Calculated properties

crystal; symmetry; system; functional; result; observed
BaLiSb; P-6m2; -; HSEsol; calculated band gap E_g 1.18 eV; -
zinc-blende InP; F-43m; -; DFT (PBEsol); "isotropic shear modulus μ (Hill approximation) 32.28 GPa; aggregate Young's modulus Y (VRH) 83.42 GPa; C11 94.72 GPa; C12 53.02 GPa; C44 43.27 GPa"; shear modulus 33 GPa, Young's modulus 95 GPa (polycrystal), C11 102.2 GPa (zinc blende, 300 K), C12 57.6 GPa (single crystal, 298 K), C44 46 GPa
AsMoSi; P4/nmm; -; AM05; electronic DOS in a window of about ±0.2 eV centered on the Fermi energy 0.570 states/eV per atom; -
WTaC; R3m; -; r2SCAN meta-GGA; "phonon-limited basal-plane resistivity at 300 K 20.15 μΩ cm; phonon-limited resistivity along the c axis at 300 K 22.82 μΩ cm; total EPC strength λ 0.568; mean free path l_e of conduction electrons at 300 K 5.093 nm"; -
LaNaO4V; P4/nmm; double counting: following, kelvin: 1200; PBEsol+DMFT at 1200 K, paramagnetic; "E_g (DMFT, paramagnetic) 0.0 eV; largest PM-state long-lived site magnetic moment along one axis calculated with DMFT 1.0 μ_B; largest single-axis instantaneous local moment from dynamical mean-field theory 1.58 μ_B"; -
1T-SSeSn; -; two-dimensional crystal, number of layers: 4; PET-OMAD-S+D3(BJ) (machine-learned potential); cleaving energy 0.58 J/m²; -
TiCr2H6; I4/mmm; no spin; r2SCAN meta-GGA; "density ρ 4.81 g cm⁻³; cohesive energy per atom 2.93 eV per atom; D(E_F) 0.669 per eV per atom"; -
LuPb3Rh3Y2; Amm2; -; r2SCAN meta-GGA; magnetic moment 0.00 μ_B/atom; -
Cl4Cs2Ge; Cmcm; NM calculation; r2SCAN+rVV10; cell volume per atom 33.9 Å3/atom; -
rock-salt MgSe; -; uniaxial strain ε = +3% along [110]; GW (G₀W₀@PBEsol); calculated E_g (direct) 3.477 eV; unstrained MgSe (zinc blende, F-43m): band gap 4.05 eV (300 K)
Rb2S5; C2; -; r2SCAN meta-GGA; r2SCAN high-frequency relative permittivity 3.58; -
2H-MoTe2; -; -; r2SCAN+D4; "density ρ 7.51 g cm⁻³; ΔE vs. competing phases -80 meV per atom"; density 7.7 g/cm³
orthorhombic NiO3Y perovskite; -; double counting: following, kelvin: 600; PBEsol+DMFT at 600 K; magnetic-ion character at the poorer band edge in DMFT, set to 0 if gapless or if a wide band determines the gap 0.0 %; -
ordered Sn0.5Ge0.5Sb2S4; Cm; -; DFT (PBE); effective mass of electrons 0.18 m₀; -
cotunnite-type Br2Pb; Pnma; -; r2SCAN meta-GGA; "m_h* along the heaviest direction 3.11 m₀; splitting between the top two valence bands at the VBM 0.08 eV; minimum interband spacing to the next-higher band over near-edge electron states 0.00 eV; minimum VB1–VB2 splitting over states near the VBM 0.00 eV; larger of the average electron and hole effective masses in r2SCAN 1.85 m₀; heavier-to-lighter carrier mean effective mass ratio (r2SCAN) 2.38"; -
HfSe4Ta; P2/m; -; r2SCAN meta-GGA; "rms Fermi velocity 5.72 10⁵ m/s; difference between the largest and smallest ω_p from the r²SCAN meta-GGA 3.34 eV"; -